Calculated properties

SbTe$_2$ (P2$_1$/c, #14), temperature: 300 | r²SCAN+rVV10 | lattice thermal conductivity along the c axis at room temperature (BTE, r2SCAN) 0.44 W/(m K)
Sc$_3$Zr$_2$Bi$_3$ (P6$_3$/mcm, #193) | r2SCAN | magnitude of the Zr quadrupole coupling constant 6.17 MHz | max. NQR freq. (Zr) 1.85 MHz | principal component of the electric field gradient at the bismuth site 13.4 ×10²¹ V/m² | bismuth electric field gradient (EFG) asymmetry parameter 0.70 | magnitude of the Bi quadrupole coupling constant 136 MHz | max. NQR freq. (Bi) 21.8 MHz
Zn2P2S6 (C2/m), (001) surface, ending in 3 S over P, from the bulk band edges | HSE06 | surface ionization potential 6.72 eV
CrTa$_6$C$_3$S$_6$ (C2/m, #12) | r2SCAN | maximum ρλ over the transport axes 83.9 ×10⁻¹⁶ Ω m²
WRh$_3$ (P6$_3$/mmc, #194), temp. 300 K | r2SCAN | cubic anharmonic force as a percentage of the harmonic force at classical thermal displacements 14 | percentage contribution of four-phonon processes to the scattering of heat-carrying phonons 10 | percentage contribution of tunneling to thermal conductivity 2
Sr$_2$ZnF$_6$ (P2$_1$/c, #14) | r2SCAN | principal component of the electric field gradient at the strontium site -4.31 ×10²¹ V/m² | strontium electric field gradient (EFG) asymmetry parameter 0.39 | magnitude of the Sr quadrupole coupling constant 31.8 MHz | max. NQR freq. (Sr) 5.23 MHz | principal component of the electric field gradient at the zinc site 2.73 ×10²¹ V/m² | zinc electric field gradient (EFG) asymmetry parameter 0.94
Y$_2$RhSb (Amm2, #38) | r2SCAN | principal component of the electric field gradient at the rhodium site 7.57 ×10²¹ V/m² | rhodium electric field gradient (EFG) asymmetry parameter 0.09 | principal component of the electric field gradient at the antimony site -7.98 ×10²¹ V/m² | antimony electric field gradient (EFG) asymmetry parameter 0.02 | magnitude of the Sb quadrupole coupling constant 105 MHz | max. NQR freq. (Sb) 31.4 MHz
delafossite CuNbN$_2$, hole transport | HSE06+SOC | maximum PF/τ at room temperature 38 ×10¹⁰ W/(m K² s) | maximum PF/τ at 600 K 89 ×10¹⁰ W/(m K² s) | maximum PF/τ at 900 K 130 ×10¹⁰ W/(m K² s)
AlNbO4 (Cmmm) | PBEsol | lowest optical phonon frequency at Γ (imaginary shown as negative) -48.15 1/cm | average high-frequency dielectric constant 5.166 | static refractive index n(0) averaged over directions 2.273
rock-salt NbN(100) contact to rhombohedral MgPdF$_6$(21-3-2) | r²SCAN+rVV10 with HSE06 band edges (remark: this method failed a lab check: a barrier's change between two metals on one substrate) | n-type Schottky barrier height 0.781 eV | p-type Schottky barrier height 3.46 eV
NaCl-type ThP(100) on top of cubic ScAuSn(100) | r²SCAN+rVV10 (remark: this method failed a lab check: work of separation) | work of separation 1.35 J/m²
α-AgAlO$_2$ | TM | atomic volume 11.0 A^3/atom; vs observed: AgAlO2 (P63/mmc): volume = 11.09 Å³/atom (diffraction)
BaMnSb$_2$ (I4/mmm, #139) | r²SCAN+rVV10 | D(E$_F$) 0.12 per eV per atom
Ca$_3$SnTe$_4$ (P4/mmm, #123), (210) surface plane | r²SCAN+rVV10 | surface energy 0.56 J/m²
Ba$_4$Zn$_3$ (I4/mmm, #139) | r²SCAN+rVV10 | CIELAB lightness L* 78 | CIELAB a* 1 | yellowness (b*) -2 | C* (CIELAB color) 2
RbCa2Cl5 (Immm) | r²SCAN+rVV10 | magnitude of the Ca quadrupole coupling constant 0.952 MHz | max. NQR freq. (Ca) 0.203 MHz
NaBi$_3$O$_4$I$_2$ (Amm2, #38) | r2SCAN | E_above_hull 0.0 meV per atom | E$_{coh}$ 3.49 eV/atom | ρ$_{calc}$ 7.45 g/cm3 | ΔH$_f$ (incl. SOC) -1.170 eV/atom
Sb-doped NiGe(101)/Ge(111) interface (Sb on Ge site), 1.79×10¹⁴ atoms/cm² | HSE06 (remark: the reference site may not be converged; an idealized interface; the same calculation in r2SCAN failed its lab check) | E$_{seg}$ (from bulk Ge) -1.31 eV | interfacial segregation energy relative to bulk NiGe -0.54 eV | site energy inside NiGe with respect to that inside Ge -0.77 eV
ZnInAsTe (R3m, #160), conduction-band electrons | r²SCAN+SOC (remark: The undoped crystal's own electrons and holes change the coefficient by 10 μV/K or more up to 10¹⁸ per cm³ at 900 K, and the second set's often at heavier doping and lower temperature too. Those values hang on the gap, and on giving electrons and holes the same relaxation time. r2SCAN usually makes a gap too narrow. HSE06 gives these bands a gap of 0.81 eV) | maximum PF/τ at room temperature 0.86 ×10¹⁰ W/(m K² s) | maximum PF/τ at 600 K 2.4 ×10¹⁰ W/(m K² s) | maximum PF/τ at 900 K 4.9 ×10¹⁰ W/(m K² s)
ScGaAl$_2$N$_4$ (Cmmm, #65), uniaxial strain ∥ [100]: -0.75% | HSE06 | computed direct gap E$_g$,dir 3.614 eV | strain energy E$_s$ 0.691 meV per atom | applied uniaxial stress (σ > 0 for tension) -3.200 GPa
ScTiCoZn (F-43m, #216) | r2SCAN | maximum magnetic moment on an individual atom 1.65 μ_B | magnetization 0.04 T | modulus of the electron spin polarization P(E$_F$) 13 %
LaAgOS (P4/nmm, #129) | r2SCAN | atomic volume 18.8 A^3/atom; vs observed: volume = 18.74 Å³/atom (diffraction)
Zn3SnSe5 (C2221) | r²SCAN+rVV10 | E$_f$ -0.68 eV/atom
Mg$_2$HfTiN$_4$ (P2/m, #10) | an optimally tuned hybrid with spin-orbit coupling | computed VBM–CBM gap 1.40 eV